Simulation summary

1. Cu10InSn [C2/m]: PET-OMat-S (machine-learned potential) lowest optical phonon at the zone centre (negative if imaginary) 58.03 cm⁻¹
2. potassium niobium oxide [P4mm], -3% uniaxial strain along [001]: DFT (LDA) (remark: doubtful) lowest optical phonon at the zone centre (negative if imaginary) -192.2 cm⁻¹
3. Cd5Se3Te2 [Imm2]: PET-OMAD-S (machine-learned potential) lowest optical phonon at the zone centre (negative if imaginary) 28.06 cm⁻¹
4. InAl5AsSb5 [P3m1], -1.5% biaxial strain in the (11-20) plane: DFT (r2SCAN) lowest optical phonon at the zone centre (negative if imaginary) 31.68 cm⁻¹
5. SrHe2TiF6 [Fm-3m]: SevenNet-l3i5 (machine-learned potential) lowest optical phonon at the zone centre (negative if imaginary) -171.1 cm⁻¹
6. In4AsP3 [Pm-3m], +1% uniaxial strain along [110]: DFT (r2SCAN) lowest optical phonon at the zone centre (negative if imaginary) 45.35 cm⁻¹
7. ZrV2C2 [R-3m]: HSEsol lowest optical phonon at the zone centre (negative if imaginary) 142.9 cm⁻¹
8. Cd2Zn3S3Se2 [Imm2], +3% biaxial strain in the (010) plane: DFT-PBEsol lowest optical phonon at the zone centre (negative if imaginary) 44.27 cm⁻¹
9. LiNiTe2 [R-3m]: SevenNet-l3i5 (machine-learned potential) lowest optical phonon at the zone centre (negative if imaginary) 69.21 cm⁻¹
10. NiCoO2 [R-3m]: CHGNet 0.3.0 (machine-learned potential) lowest optical phonon at the zone centre (negative if imaginary) 67.83 cm⁻¹
11. ScAlN2 [P4/mmm], +1.6% biaxial strain in the (001) plane: DFT (r2SCAN) lowest optical phonon at the zone centre (negative if imaginary) -61.31 cm⁻¹
12. TlCdRhI6 [P312]: hybrid DFT (HSE06) lowest optical phonon at the zone centre (negative if imaginary) 14.46 cm⁻¹
13. α-aluminium arsenate, +1.5% biaxial strain in the (0001) plane, other dimensions held: hybrid DFT (HSE06) lowest optical phonon at the zone centre (negative if imaginary) 43.83 cm⁻¹
14. La3Co2O7 [I4/mmm]: MACE-MPA-0 (machine-learned potential) lowest optical phonon at the zone centre (negative if imaginary) -65.08 cm⁻¹
15. aluminum orthophosphate [P2_1]: DFT-PBEsol lowest optical phonon at the zone centre (negative if imaginary) 28.23 cm⁻¹
16. magnesium metasilicate ilmenite: DFT (r2SCAN) lowest optical phonon at the zone centre (negative if imaginary) 289.6 cm⁻¹, mean electronic relative permittivity 2.997, long-wavelength refractive index (mean over directions) 1.731 [measured: MgSiO3 (Pbca): electronic permittivity = 2.69 (along b, 60 K, polarised infrared reflectance); MgSiO3 (enstatite): refractive index = 1.65 (approximate average index)]